Calculated properties

crystal & space group & case & measured & method & remark & result \\
\hline
Co$_2$CuSn & Amm2 & - & - & vdW-DF-cx & - & N(E) within ~0.4 eV of E$_F$ 1.187 states/eV per atom; spin polarization P close to the Fermi level -36.19 %; maximum local spin moment 0.984 Bohr magnetons \\
CoAl2O4 & Fd-3m & (100) surface & - & HSE06, as a correction to r²SCAN+rVV10 & - & surface ionisation energy calculated with HSE06 5.48 eV; E$_{vac}$ − E$_{CBM}$ (HSE06, most stable face) 0.39 eV \\
K2RhPu3O12 & P1 & - & - & r²SCAN+U & - & average K Bader charge 0.91 e; average Rh Bader charge 1.62 e; average Pu Bader charge 2.71 e; average O Bader charge -0.96 e \\
MgHfF$_6$ & R$\bar{3}$ & - & - & a hybrid's calculation of manganese's light (HSE06 ΔSCF on r²SCAN+U's structure, scaled to measurement) & - & E$_{em}$(Mn²⁺) 2.2 eV \\
PdV$_2$Se$_6$ & C2/m & - & - & r²SCAN+rVV10 & - & per-atom electron population of the occupied Pd(4d) states 8.9; centre of gravity of the occupied Pd 4d states with respect to the Fermi energy -3.30 eV; per-atom electron population of the occupied V(3d) states 3.8; centre of gravity of the occupied V 3d states with respect to the Fermi energy -2.36 eV; per-atom electron population of the occupied Se(4p) states 4.3; centre of gravity of the occupied Se 4p states with respect to the Fermi energy -3.33 eV \\
TlGeIBr$_2$ & Cm & - & - & HSE & - & calculated band gap E$_g$ 1.1 eV \\
La$_3$Al$_2$Ge$_3$ & Cmcm & - & - & r²SCAN & - & minimum Al–Ge interatomic distance 2.57 Å; minimum La–Ge interatomic distance 3.12 Å \\
(10$\bar{1}$1)-oriented Fe$_5$Co$_2$ surface & R$\bar{3}$m & film thickness 10.1 Å & - & vdW-DF2 & - & net magnetization 2.3 Bohr magnetons per atom \\
Cs$_2$Hg$_3$Br$_8$ & C2/m & - & - & r²SCAN+rVV10 & - & m$_e$* (30° from [101]) 0.56 m0; electron effective mass along [010] 0.64 m0; m$_e$* (21° from [10$\bar{1}$]) 0.72 m0 \\
TiVMoIr & F-43m & - & - & r²SCAN & - & density of states at the Fermi energy 0.26 per eV per atom \\
Hf$_{0.57}$La$_{0.43}$O$_{0.91}$N$_{0.58}$ glass & - & - & - & r²SCAN+rVV10 & a learned potential made the glass; this method failed its lab check; its conductivities tend to be low & k$_{AF}$ (T = 100 K) 0.407 W m⁻¹ K⁻¹; k$_{AF}$ (T = 150 K) 0.534 W m⁻¹ K⁻¹; k$_{AF}$ (T = 200 K) 0.626 W m⁻¹ K⁻¹; k$_{AF}$ (T = 250 K) 0.691 W m⁻¹ K⁻¹; k$_{AF}$ (T = 400 K) 0.792 W m⁻¹ K⁻¹; k$_{AF}$ (T = 500 K) 0.821 W m⁻¹ K⁻¹ \\
AgAlSe$_2$ & P$\bar{4}$m2 & - & AgAlSe2 (I-42d): band gap = 2.5 eV & TASK & - & calculated minimum direct energy gap 2.357 eV \\